Calculated properties

When TaAl (P4/mmm) is calculated with optB88-vdW, the energy of formation is -0.23 eV/atom. When TaAl (phase not stated) is measured, the formation enthalpy is -19.2 kcal/mol (298 K).
We ran PBEsol on Al1 In2 N3 (P3m1) and found that its density is 6.003 g/cm³, its mean distance to the nearest neighbour is 2.017 Å, its lattice constant a is 3.377 Å, its lattice constant c is 8.366 Å and its mean distance from the In site to its 4 nearest neighbours is 2.128 Å.
We ran r2SCAN+rVV10 on F1 Na1 (P63/mmc) and found that its energy relative to the rocksalt structure is 79.75 meV/atom and its Poisson's ratio (Hill average) is 0.371. Experimentally, F1 Na1 (Fm-3m) has a Poisson's ratio of 0.24.
We ran r2SCAN on Ag1 F3 Mn1 (Pnma) and found that its largest altermagnetic splitting is 0.03 eV, its mean altermagnetic splitting is 0.003 eV and its lead of the best altermagnetic order over the best other is 12.6 meV per magnetic atom.
When an isolated sheet of Br2 Fe1 (parallel-stacked bilayer, Br on top of Fe) is calculated with rev-vdW-DF2, the density of states within about 0.2 eV of the Fermi level is 0.951 states/eV per atom, the spin polarisation near the Fermi level is -100 % and the largest spin moment on one atom is 3.452 μB.
We ran r2SCAN+rVV10 on Au2 Cl3 Cs5 (P2/m) and found that its volume is 35.2 Å³/atom.
We ran PW91 on NiAs-type SnCu and found that its volume is 19.4 Å³/atom. Measurements on SnCu (P63/mmc) find a volume of 19.33 Å³/atom (diffraction).
We ran r2SCAN on Ba2SrY4O9 (R3) and found that its volume is 16.7 Å³/atom.
We ran PET-MAD-S 1.6 (machine-learned potential) on HfZr2NbN4 (P-6m2) and found that its lowest optical phonon at the zone centre (negative if imaginary) is 105.7 cm⁻¹.
When Ba1 O6 Pb1 Zr2 (Pmm2) is calculated with LDA, the static permittivity is 64.9.
We ran r2SCAN on Al2Si4O9F4 (C2) and found that its density is 2.75 g/cm³ and its cohesive energy is 6.15 eV/atom.
When ScOBr (P4/nmm) is calculated with r2SCAN+D4, the volume is 18.2 Å³/atom. As measured, ScOBr (Pmmn) has a volume of 20.36 Å³/atom (293 K, diffraction).
When PaPtP (P63/mmc) is calculated with PBE, the net moment is 0.00 μB/atom.
We ran mBJ on cassiterite (SnO2) (biaxially strained by +2.25% in the (001) plane, cell otherwise fixed) and found that its hole mass (harmonic mean over directions) is 1.734 m_e.
When N2 Si1 Zn1 (R3m) ((0001)-plane biaxial strain: -4.5%) is calculated with GW (G0W0@PBE), the calculated smallest direct gap is 2.177 eV.
When Br1 F4 Rb5 (R-3m) is calculated with r2SCAN, with polar phonons by Feynman's polaron, the mass of the electrons' large polaron is 1.354 mₑ.
We ran r2SCAN on Ga1 La1 O4 Zn1 (I-4) and found that its density is 5.78 g/cm³, its energy above competing phases is 135 meV/atom and its cohesive energy is 5.25 eV/atom.
When Mg1 Ni2 Tb5 (I4/mcm) is calculated with r2SCAN, the volume is 25.2 Å³/atom.
When Cs3 S1 Te1 Tl1 (P-1) is calculated with PBE, the energy of formation is -0.87 eV/atom.
We ran r2SCAN+rVV10 on As1 Se3 Tl3 (R3m) and found that its energy of formation is -0.37 eV/atom.
We ran r2SCAN+rVV10 on Be10 P2 Se7 (P3m1) and found that its calculated Kane energy of the transition across the least direct gap is 0.70 eV.
We ran SevenNet-l3i5 (machine-learned potential) on MgZnSe2 (R-3m) (+2% biaxial strain in the (0001) plane) and found that its volume is 20.7 Å³/atom.
We ran PBEsol on hexagonal LaCl3 and found that its bulk modulus is 36 GPa. Experiment gives LaCl3 (P63/m) a bulk modulus of 30.1 GPa.
We ran r2SCAN on Rb (Im-3m) (under an applied pressure of 4.5 GPa) and found that its density of states within about 0.2 eV of the Fermi level is 0.898 states/eV per atom, its mean Fermi velocity is 6.062 10⁵ m/s, its Drude plasma energy (mean over directions) is 4.212 eV and its resistivity times mean free path, ρλ (mean over directions) is 17.63 10⁻¹⁶ Ω m². In experiments on Rb (Im-3m) at ambient pressure, the plasma energy is 3.65 eV (from optical plasma edge, core polarisation neglected).
We ran r2SCAN on Co1 Gd6 Si3 (Immm) and found that its energy of formation is -0.55 eV/atom.
When Ag2 Au1 Lu3 O6 (C2/m) is calculated with r2SCAN, the density is 9.17 g/cm³ and the cohesive energy is 5.73 eV/atom.
When Cd1 S1 Se1 Zn1 (R3m) is calculated with PBEsol, the lattice constant a is 4.048 Å, the lattice constant c is 19.88 Å, the density is 5.100 g/cm³ and the mean distance to the nearest neighbour is 2.398 Å.
When GaP, doped with 10^17.4 cm⁻³ Be, grown at 1000 °C with anion share 0 and 10^−1.5 bar of hydrogen, annealed at 375 °C is calculated with HSE (33% exact exchange) defect energies in mass action, the log10 of the holes per cm³ is 17.36, the log10 of the compensating charge per cm³ is 12.31, the log10 of the solubility per cm³ is 18.83 and the supersaturation is -0.687 eV.
When Cr1 F6 Pd1 Rb1 (P4/nmm) is calculated with r2SCAN+U, the density is 4.30 g/cm³.
When Mg2 Na5 Sb6 (P4mm) (non-spin-polarized) is calculated with r2SCAN, the energy of formation is -0.42 eV/atom.
When PtSb (P63/mmc) (on the lattice of NiSb) is calculated with PBEsol, the resistivity from phonons at 300 K (in the basal plane) is 11.23 μΩ cm, the resistivity from phonons at 300 K (along c) is 15.07 μΩ cm, the electron-phonon coupling constant λ is 0.481 and the electrons' mean free path at 300 K is 9.438 nm.
We ran r2SCAN on alpha-LiAlO2 and found that its mean electron mass is 0.53 m_e.